Computed values

compound; symmetry; method; result; measured
Na5OI2Br; Immm; r²SCAN+rVV10 shifted to the HSE06 gap; "refractive index for 589 nm light polarised parallel to the a-axis 1.79; refractive index at 589 nm for light polarized along b 1.80; refractive index for 589 nm light polarised parallel to the c-axis 1.80"; -
Tl2CuAuCl6; I4/mmm, tetragonal; r²SCAN shifted to the HSE06 gap+SOC; "n_⊥c (λ = 589 nm) 0.81; refractive index for 589 nm light polarised parallel to the c-axis 2.62"; -
Cu2ZrSe3; C2/m; r²SCAN shifted to the HSE06 gap; "refractive index at 589 nm for light polarized along b 3.50; refractive index at 589 nm for light polarized at 4° to a 3.53; 589 nm index of refraction with vibration direction nearly normal to (001) 3.85"; -
KGe(CO3)(PO4); P21; r²SCAN shifted to the HSE06 gap; "refractive index at 589 nm for light polarized along b 1.55; refractive index at 589 nm for light polarized at 12° to a 1.60; n (λ = 589 nm, E at 21° to c) 1.66"; -
Al2Sn2S5; Pna21; r²SCAN shifted to the HSE06 gap; "refractive index for 589 nm light polarised parallel to the a-axis 2.79; refractive index at 589 nm for light polarized along b 2.92; refractive index for 589 nm light polarised parallel to the c-axis 3.06"; -
Ca3Ga2As4; C2/c, monoclinic; r²SCAN shifted to the HSE06 gap; "n (λ = 589 nm, E at 40° to c) 3.58; refractive index at 589 nm for light polarized at 38° to a 3.78; refractive index at 589 nm for light polarized along b 3.84"; -
SrBiS2F; P4/nmm; r²SCAN+rVV10 shifted to the HSE06 gap; "n_⊥c (λ = 589 nm) 4.42; refractive index for 589 nm light polarised parallel to the c-axis 2.80"; -
CdTcF6; R-3; r²SCAN shifted to the HSE06 gap; "n_⊥c (λ = 589 nm) 1.60; refractive index for 589 nm light polarised parallel to the c-axis 1.62"; -
neptunium tetrachloride; I4_1/amd, tetragonal; r²SCAN+rVV10 shifted to the HSE06 gap; "n_⊥c (λ = 589 nm) 2.18; refractive index for 589 nm light polarised parallel to the c-axis 2.05"; -
C16H21BrO; P2_1, monoclinic; r²SCAN+rVV10 shifted to the HSE06 gap; "refractive index at 589 nm for light polarized along b 1.59; refractive index for 589 nm light polarised parallel to the c-axis 1.74; refractive index n at 589 nm for polarisation normal to (100) 1.84"; -
tungsten diselenide; P-6m2, hexagonal; r²SCAN+rVV10 shifted to the HSE06 gap; "n_⊥c (λ = 589 nm) 4.68; refractive index for 589 nm light polarised parallel to the c-axis 3.13"; WSe2 (P63/mmc): refractive index = 3.99 (at 1550 nm, in the basal plane, spectroscopic ellipsometry), refractive index = 4.5 (at 589 nm, only one index listed)
AgCoPO4; P-1, triclinic; r²SCAN+U shifted to the HSE06 gap; "n (λ = 589 nm, E at 31° to c) 1.85; index of refraction at 589 nm along a principal axis tilted 47° from b 1.87; refractive index at 589 nm for light polarized at 7° to a 1.89"; -